Experiment gives O2Zr (tetragonal, P42/nmc) a smallest direct gap of 5.87 eV (film, nanostructure, 5 nm layers in Al2O3 nanolaminate, Al2O3 absorption subtracted, optical transmission and reflection). According to r²SCAN, O2Zr [P4_2/nmc] (+1% biaxial strain in the (001) plane) has a calculated direct band gap of 4.560 eV.
As measured, C (P63/mmc) at ambient pressure has a volume of 8.82 Å³/atom (diffraction). According to DFT-LDA, graphite (C) [P63/mmc] (at 4 GPa) has a cell volume per atom of 8 Å³/atom.
According to r²SCAN, NTa [P6_3/mmc] (remark: without LO-TO splitting) has a maximum zone-center phonon frequency (no LO-TO splitting) of 683 1/cm.
At the HSE level, Cl4InLi [P2/c] shows a calculated band gap of 4.4 eV.
According to r²SCAN, NiH [P63/mmc] has a phonon-limited resistivity at room temperature along the most conductive direction (r2SCAN) of 5.31 μΩ·cm, a resistivity ratio of the least conductive to the most conductive direction at the r2SCAN level of 1.08, a Ziman resistivity ρ_e-ph at T = 77 K (r²SCAN) of 0.39 μΩ·cm, a phonon-limited TCR at room temperature of 0.55 % per K, a Drude momentum relaxation time at room temperature calculated with r²SCAN of 27.5 fs and a Drude plasma frequency calculated with r2SCAN of 5.64 eV.
At the r2SCAN+rVV10 level, CInNb2 MAX phase shows a flat-surface absorptance averaged over the solar spectrum of 48 %, a plasmonic FOM (−Re ε/Im ε) at 633 nm of 0.00 and a reflectivity at 633 nm of 46 %.
At the HSE level, Cd2CsI6Na [C2] shows a calculated band gap of 3.7 eV.
At the WC level, C3Si2Ti [P3m1] (+1.5% biaxial strain in the (0001) plane) shows a calculated direct band gap of 1.317 eV.
According to WC, Ga2MgP2 [R-3m] (remark: without LO-TO splitting) has a maximum zone-center phonon frequency (no LO-TO splitting) of 319 1/cm.
According to r2SCAN+rVV10, Bi2O13Te5 [P-1] has a net magnetic moment μ of 0.0 μB per atom.
According to PET-OMAD-S+D3(BJ) (machine-learned potential), InS6Sb3 [R3m] has a bulk modulus K of 48 GPa.
At the HSE06 with spin-orbit coupling level, IrSnTa [F-43m] shows a SOC-included electronic gap at the HSE06 level of 1.52 eV and an E_inv (HSE06, negative for inverted bands) of 2.34 eV.